[DFT-r2SCAN] Cu2 Hf1 Se1 Te2 (#12): electronic part of the relative permittivity (εel) = 11.5, phonon contribution to the static permittivity = 3.15, refraction index = 3.39, birefringence δ = 0.570, reflectivity below the band gap = 0.297, electronic contribution to the polarizability = 26.6 Å³ per formula unit
[DFT-PBEsol] Br2 F4 Ge1 Rb2 (#139), biaxially strained by +0.75% in the (100) plane: energy relative to the unstrained structure = 0.256 meV atom⁻¹, mean in-plane stress σ∥ (positive = tensile) = 0.217 GPa
[Boltzmann equation in PET-MAD, on a structure that the potential relaxed and DFT didn't] Cu3VS4 (copper vanadium sulfide) (#215), temperature: 300: MLIP-BTE fraction of phonon thermal conductivity arising from intermode tunneling at 300 K = 1.30 %, τ_4ph⁻¹/τ_tot⁻¹ for heat-carrying phonons at T = 300 K (machine-learned potential, Boltzmann equation) = 14.0 %, phonon mean free path at 50% cumulative lattice thermal conductivity at 300 K (BTE, machine-learning potential) = 137.0 nm, 300 K lattice thermal conductivity (LTC) along a from the Peierls–Boltzmann equation using a machine-learned potential = 8.30 W/(m K), lattice contribution to the thermal conductivity along b at 300 K (Boltzmann transport, ML interatomic potential) = 8.30 W/(m K), κL along c at 300 K (MLIP-BTE) = 8.30 W/(m K)
[DFT-r2SCAN] ZnO (Pbca): main component Vzz of the EFG tensor at Zn = 4.67 ×10²¹ V/m², zinc electric field gradient (EFG) asymmetry parameter = 0.17, absolute value of eQV_zz/h at the zinc nucleus = 13.8 MHz, highest NQR transition frequency for Zn = 4.11 MHz, main component Vzz of the EFG tensor at O = -1.50 ×10²¹ V/m², oxygen electric field gradient (EFG) asymmetry parameter = 0.25 [experimental value: ZnO (P63mc): quadrupole coupling 2.406 MHz (for Zn, for ⁶⁷Zn, at 296 K, by nuclear magnetic resonance, on a single crystal)]